DFT results

Experimentally, Tl2Hg3Te4 (C2/c) has an optical gap of 0.9 eV (at an unstated temperature). We ran r2SCAN+D4 on Tl2Hg3Te4 (C2/c, no. 15) and found that its calculated minimum direct energy gap is 1.01 eV.

When HoHO (F-43m, no. 216) is calculated with HSE06 hybrid DFT (remark: 4f levels left out), the calculated minimum direct energy gap is 5.48 eV.

We ran r2SCAN+rVV10 on ZrSnS4 (P2/c, no. 13) and found that its calculated minimum direct energy gap is 0.98 eV.

When GdScO2 (R-3m, no. 166) is calculated with HSE06 hybrid DFT, the calculated minimum direct energy gap is 0.84 eV.

When CsCaPuBr6 (P-31c) is calculated with HSE06 hybrid DFT, the calculated minimum direct energy gap is 3.56 eV.

Experimentally, Tl4SiS4 (monoclinic) has a density of 6.59 g/cm³ (calculated from lattice parameters, X-ray). Experimentally, Tl4SiS4 (phase not stated) has a band gap of 2.2 eV. When Tl4SiS4 (P2_1/c, no. 14) is calculated with HSE06 hybrid DFT, the calculated minimum direct energy gap is 2.65 eV, the calculated electronic band gap E_g with SOC included is 2.52 eV, the mass density is 6.03 g/cm³ and the ΔE vs. competing phases is -25 meV/atom.

When Ba2Mn2F11 (P3_2, no. 145) is calculated with HSE06 hybrid DFT, the calculated minimum direct energy gap is 2.84 eV.

We ran r2SCAN+U on orthorhombic TmCoO3 (remark: 4f levels left out) and found that its calculated minimum direct energy gap is 2.03 eV.

Experiment gives AgBr (Fm-3m) a band gap of 2.7 eV (indirect). Experiment gives AgBr (phase not stated) a smallest direct gap of 4.44 eV (4.2 K, exciton peak plus binding energy, optical absorption). When AgBr (P-42_1m, no. 113) is calculated with r2SCAN meta-GGA, the calculated minimum direct energy gap is 1.53 eV and the calculated electronic band gap E_g with SOC included is 1.26 eV.

In the lab, Co2O3 (phase not stated) shows a band gap of 1.8 eV (approximate value). We ran HSE06 hybrid DFT on Co2O3 (Pbcn) and found that its calculated minimum direct energy gap is 3.60 eV and its calculated electronic band gap E_g with SOC included is 3.60 eV.

When RbAgOsBr6 (C2) is calculated with HSE06 hybrid DFT, the calculated minimum direct energy gap is 1.38 eV.

We ran HSE06 hybrid DFT on In2MoO6 (Pbcn, no. 60) and found that its calculated minimum direct energy gap is 3.27 eV.

When NpBr3·6H2O (P2/c, no. 13) is calculated with r2SCAN+rVV10, the calculated minimum direct energy gap is 2.11 eV and the calculated electronic band gap E_g with SOC included is 1.90 eV.

When Ba3O2Cl2 (C2/m, no. 12) is calculated with HSE06 hybrid DFT, the calculated minimum direct energy gap is 4.28 eV and the calculated electronic band gap E_g with SOC included is 3.85 eV.

We ran HSE06 hybrid DFT on Cu5Mn2O2(PO4)4 (C2) and found that its calculated minimum direct energy gap is 2.48 eV.

We ran HSE06 hybrid DFT on RbTlTiO3 (Pnma, no. 62) and found that its calculated minimum direct energy gap is 4.06 eV.

We ran r2SCAN+U on Pu2Cl2F3 (C2/m, no. 12) and found that its calculated minimum direct energy gap is 0.90 eV and its calculated electronic band gap E_g with SOC included is 0.79 eV.

When Na3Np2ZrS6 (C2/m) is calculated with HSE06 hybrid DFT, the calculated minimum direct energy gap is 0.38 eV.

We ran HSE06 hybrid DFT on CrTeI (R3m, no. 160) and found that its calculated minimum direct energy gap is 2.08 eV.

We ran HSE06 hybrid DFT on C24H24N10O2Pd (P-1) and found that its calculated minimum direct energy gap is 2.95 eV and its calculated electronic band gap E_g with SOC included is 2.92 eV.

We ran HSE06 hybrid DFT on CaAl2O4 (P2_1/c, no. 14) and found that its calculated minimum direct energy gap is 6.31 eV.

When CsBr3 (Pnma) is calculated with HSE06 hybrid DFT, the calculated minimum direct energy gap is 3.39 eV.

When CsMg4SbP2 (P4/mmm, no. 123) is calculated with HSE06 hybrid DFT, the calculated minimum direct energy gap is 1.67 eV, the calculated electronic band gap E_g with SOC included is 1.49 eV and the calculated smallest same-k valence-to-conduction gap with SOC is 1.54 eV.

We ran HSE06 hybrid DFT on Si2C2H3Cl5 (P-1) and found that its calculated minimum direct energy gap is 6.53 eV and its calculated electronic band gap E_g with SOC included is 6.45 eV.